Calculated properties

Formula, Space group, Case, Method, Remark, Result, measured
NiPd2Ti, P4/mmm, -, r²SCAN, -, N_3d(EF) of Ti in states/(eV·Ti atom) 0.66; N_3d(EF) of Ni in states/(eV·Ni atom) 0.11; N_4d(EF) of Pd in states/(eV·Pd atom) 0.050, -
Ag2InLa, Fm-3m, -, r²SCAN, -, volume per atom 23.4 Å^3/atom, volume 22.90 Å³/atom (diffraction)
As8InPbSi2Zn4, Amm2, +1% uniaxial strain along [010], GAM, -, volume per atom 25.5 Å^3/atom, -
Cu3Ge(110) surface, Pm-3m, -, r²SCAN, -, specific surface energy 1.23 J m⁻², -
BaSn2, P-3m1, -, r²SCAN, -, ΔEf -0.70 eV per atom, -
HfSi2Ta2Zr, I4mm, -, r²SCAN, -, Hf 5d electron count per atom (filled states) 3.1; occupied Hf 5d band centre relative to EF -2.03 eV; Zr 4d electron count per atom (filled states) 3.1; occupied Zr 4d band centre relative to EF -1.91 eV; Ta 5d electron count per atom (filled states) 4.1; occupied Ta 5d band centre relative to EF -2.28 eV, -
Ba3Ir2H12, P-3m1, -, r²SCAN, -, position of the strongest infrared absorption band 1640 cm^-1; IIR of the strongest band 8665 km/mol; IR intensity summed over all modes 14245 km/mol; highest infrared-active longitudinal optical mode frequency 2049 cm^-1, -
N6NaNb6S6Zr3, P-31m, -, PBEsol, -, ΔEf -1.48 eV per atom, -
GeSnTe2, Pm, -, r2SCAN+rVV10, -, energy above hull (E_hull) 34 meV/atom; atomisation energy per atom 3.28 eV per atom; mass per unit volume 6.15 g/cm3; energy of formation including the spin-orbit interaction -0.133 eV per atom, -
4H-SiC with an a-Ti0.8Ho0.2O1.16N0.5 overlayer, -, -, r2SCAN with hybrid band edges, a learned potential made the glass; this method failed a lab check: barrier for electrons; 4f levels left out, electron injection barrier -0.854 eV, -
Ni4Zn3, R-3, -, r²SCAN, -, plasma frequency 3.85 eV; r.m.s. Fermi speed 3.11 ×10⁵ m/s; λ × ρ0 12.2 ×10⁻¹⁶ Ω m²; minimum unscreened plasma frequency 3.38 eV; highest plasma frequency ωp in any direction 4.06 eV; resistivity–mean free path product along the best axis 11.1 ×10⁻¹⁶ Ω m², -
IrPt2Sc5, Pbam, -, r²SCAN, -, Sc 3d electron count per atom (filled states) 1.8; occupied Sc 3d band centre relative to EF -2.26 eV; Ir 5d electron count per atom (filled states) 8.2; occupied Ir 5d band centre relative to EF -3.02 eV; Pt 5d electron count per atom (filled states) 9.0; occupied Pt 5d band centre relative to EF -3.69 eV, -